Simulation summary

When TaSe2 (P63/mmc) is measured, the work function is 5.5 eV (film, 4 layers, in-situ ultraviolet photoemission). At the r2SCAN+D3(BJ) level, a 2D sheet of TaSe2 (tantalum(IV) selenide) (No. 166) (1L) shows a WF of 4.7 eV.